Computed values

With r2SCAN+U, we obtain for Pb2CoTeO6 [R-3] a volume of 12.9 Å³ per atom. Measurements on Pb2CoTeO6 (Fm-3m) find a volume of 12.82 Å³/atom (diffraction).
With PET-OMAD-S (machine-learned potential), we obtain for PbZn7O8 [P3m1] (+1.5% biaxial strain in the (0001) plane) a volume of 12.9 Å³ per atom.
Calculations on Mo3WIr2Ni2 [Fmm2] with MACE-MPA-0 (machine-learned potential) yield a volume of 14.1 Å³ per atom.
Calculations on NiAlP [F-43m] with DFT-LDA yield a volume of 13.0 Å³ per atom.
With r2SCAN+D3(BJ), we obtain for In4AlSb5 [I-4] a volume of 33.4 Å³ per atom.
With PET-OMat-S (machine-learned potential), we obtain for MgScSi6 [P4/mmm] a volume of 15.6 Å³ per atom.
Calculations on Sn2Te [P21/m] with rVV10 yield a volume of 37.9 Å³ per atom.
Calculations on Gd3PuB24 [P4/mmm] with DFT (r2SCAN) yield a volume of 9.9 Å³ per atom.
With DFT (r2SCAN), we obtain for Y3Th6N8 [P-31m] a volume of 17.4 Å³ per atom.
Calculations on Tl2SrSe2 [R-3m] with r2SCAN+rVV10 yield a volume of 31.4 Å³ per atom.
With r2SCAN+rVV10, we obtain for C13H7Cl3O2 [P-1] a volume of 12.0 Å³ per atom.
Calculations on Cr2Pt [Fd-3m] with AM05 yield a volume of 12.3 Å³ per atom.